First-principles data

- KLaBr4 in P4/mmm: PBEsol elastic constant C33 33.89 GPa, elastic constant C44 6.83 GPa, Poisson's ratio (Hill average) 0.305, longitudinal speed of sound in a polycrystal 3.130 km/s, transverse speed of sound in a polycrystal 1.659 km/s, elastic Debye temperature 172.1 K
- Ag$_2$Nb in P6/mmm: BLYP (remark: doubtful) elastic constant C33 307.8 GPa
- pyrochlore O$_7$Ti$_2$Y$_2$ in Fd$\bar{3}$m: r2SCAN+D3 elastic constant C33 368 GPa, elastic constant C44 108 GPa, elastic constant C66 108 GPa [observed: C44 = 97.2 GPa (at room temperature, by resonant ultrasound spectroscopy, on a single crystal)]
- Al$_3$BP$_3$Sb in P3m1: HSE06 elastic constant C33 215.8 GPa, elastic constant C44 37.28 GPa, Poisson's ratio (Hill average) 0.290, Vickers hardness (empirical estimate) 6.142 GPa, longitudinal speed of sound in a polycrystal 6.604 km/s, transverse speed of sound in a polycrystal 3.593 km/s
- chalcopyrite CdP$_2$Si: LAK elastic constant C33 109 GPa, elastic constant C44 59.5 GPa, elastic constant C66 54.8 GPa
- filled skutterudite Ru4PrP12: rVV10 elastic constant C33 274 GPa, elastic constant C44 98.1 GPa, elastic constant C66 98.1 GPa
- Rh$_8$W in I4/mmm: PBEsol elastic constant C33 463.9 GPa, elastic constant C44 214.6 GPa, Poisson's ratio (Hill average) 0.259, longitudinal speed of sound in a polycrystal 6.243 km/s, transverse speed of sound in a polycrystal 3.558 km/s, elastic Debye temperature 492.1 K
- dimorphite (As$_4$S$_3$): vdW-DF2 elastic constant C33 11.7 GPa, elastic constant C44 4.8 GPa, elastic constant C66 4.7 GPa
- AlAuHf in P6$_3$/mmc: PBEsol elastic constant C33 141.6 GPa, elastic constant C44 65.19 GPa, Poisson's ratio (Hill average) 0.325, longitudinal speed of sound in a polycrystal 4.146 km/s, transverse speed of sound in a polycrystal 2.113 km/s, elastic Debye temperature 270.9 K
- Mg3AuAg2 in P4/mmm: PBEsol elastic constant C33 98.49 GPa, elastic constant C44 60.26 GPa, Poisson's ratio (Hill average) 0.305, longitudinal speed of sound in a polycrystal 4.053 km/s, transverse speed of sound in a polycrystal 2.148 km/s, elastic Debye temperature 275.1 K
- Ca$_2$CuGe$_2$Ni$_3$ in P3m1: PBEsol elastic constant C33 102.5 GPa, elastic constant C44 21.04 GPa, highest zone-centre vibration of the computed cell 275.2 cm⁻¹, Poisson's ratio (Hill average) 0.274, longitudinal speed of sound in a polycrystal 4.885 km/s, transverse speed of sound in a polycrystal 2.724 km/s
- Mn$_3$O$_4$ in I4$_1$/amd: BEEF-vdW elastic constant C33 120 GPa, elastic constant C44 43.6 GPa, elastic constant C66 24.8 GPa